Calculated properties

We ran DFT-PBEsol on rock salt ZrS (Fm$\bar{3}$m) and found that its density of states N(E) averaged over approximately E$_{F}$ ± 0.2 eV is 0.648 states/eV per atom and its Fermi velocity averaged over the Fermi surface is 7.813 10⁵ m/s. When hexagonal Nd$_{3}$NiGaS$_{7}$ (P6$_{3}$) (at 300 kelvin) is calculated with DFT-r2SCAN, the median mean free path of heat carriers is 34 nm, the median heat-carrier speed is 2.2 km/s and the median relaxation time of heat-carrying phonons is 14 ps. When monoclinic Cs$_{2}$LuYSi$_{2}$S$_{8}$ (P2$_{1}$) is calculated with an estimate of Ce³⁺'s light (PBEsol ΔSCF and a learned potential's force constants, scaled to measurement), the estimated E$_{em}$ (Ce³⁺, 5d→4f) is 2.63 eV. When cubic TiAl (Pm$\bar{3}$m) (keeping the FeAl lattice) is calculated with SevenNet-l3i5 (machine-learned potential) (remark: without LO-TO splitting), the ω$_{max}$(Γ) is 456 cm^-1. We ran r2SCAN with HSE06 band edges on Gd on Ca's site in Ca2NF (Fd-3m) (remark: 4f levels left out) and found that its (+1/0) defect level above the top of the valence band is 1.96 eV, its donor ionization energy (+1/0) is 1.04 eV, its acceptor ionization energy (0/-1) is 2.46 eV and its (0/-1) defect level below the bottom of the conduction band is 0.53 eV. We ran DFT-r2SCAN on rhombohedral LiCa$_{3}$OsO$_{6}$ (11$\bar{2}$0) (R$\bar{3}$c) (outermost layer Ca$_{2}$O$_{2}$, subsurface Ca) and found that its O surface-atom displacement along the outward normal, referenced to the slab center is -0.05 Å and its Ca surface-atom displacement along the outward normal, referenced to the slab center is -0.25 Å. When orthorhombic Y$_{2}$NiGaGe$_{5}$ (Amm2) is calculated with DFT-r2SCAN, the shear modulus G is 55.6 GPa, the Young modulus is 138 GPa, the transverse contraction ratio is 0.24, the theoretical density is 6.43 g/cm3, the incompressibility K is 88.5 GPa and the universal anisotropy factor A$_{U}$ is 0.12. When orthorhombic FeMnNi$_{3}$ (Cmcm) (at 2.5 GPa) is calculated with MACE-MPA-0 (machine-learned potential) (remark: doubtful: it relaxed to a cell whose proportions differ from the given one's by over 8%), the volume per atom is 11.4 Å^3/atom. We ran r2SCAN+rVV10 with HSE06 band edges on the 2D heterostructure ZrSeS/HfS$_{3}$ (remark: this method failed a lab check: barrier for holes) and found that its valence-band offset (HfS$_{3}$ minus ZrSeS) is -0.339 eV. When monoclinic KScCrBr$_{6}$ (C2/c) is calculated with r2SCAN+U+rVV10, the energy above the convex hull is 28 meV/atom and the theoretical density is 3.57 g/cm3. When cubic PdIn (Pm$\bar{3}$m) (+0.8% uniaxial strain parallel to [110]) is calculated with DFT (LDA), the density of states N(E) averaged over approximately E$_{F}$ ± 0.2 eV is 0.346 states/eV per atom, the Fermi velocity averaged over the Fermi surface is 10.04 10⁵ m/s, the strain energy per atom is 0.201 meV/atom and the σ$_{uniaxial}$ (tensile > 0) is 0.711 GPa. When tetragonal Cu$_{2}$MoSe$_{4}$ (I$\bar{4}$2m) (at 300 kelvin) is calculated with r2SCAN+rVV10, the phonon frequency below which 50% of the heat is carried for a grain size of 100 nm is 50 cm^-1 and the phonon frequency below which 90% of the heat is carried for a grain size of 100 nm is 107 cm^-1. We ran r2SCAN+rVV10 on trigonal YAgSnSe$_{3}$ (P3m1) and found that its bulk modulus is 55 GPa. When monoclinic IrGe$_{2}$ (010) (C2/m) (outermost layer half a layer of IrGe$_{2}$, subsurface IrGe$_{2}$) is calculated with DFT-r2SCAN, the γ$_{surf}$ is 1.34 J/m2. We ran DFT-r2SCAN on La6Pt5Au (C2/m) and found that its λ at the reflectance dip is 480 nm and its reflectance R(λ$_{dip}$) is 9 %. Measurements on PdH (Fm-3m) find a cohesive energy of 3.29 eV per atom. When PdH (Fm-3m) is calculated with r2SCAN+rVV10, the theoretical density is 10.47 g/cm3, the signed distance to the hull of all other phases (positive above) is 38 meV/atom, the cohesive energy is 3.47 eV atom⁻¹ and the electronic DOS g(E$_{F}$) is 0.22 per eV per atom.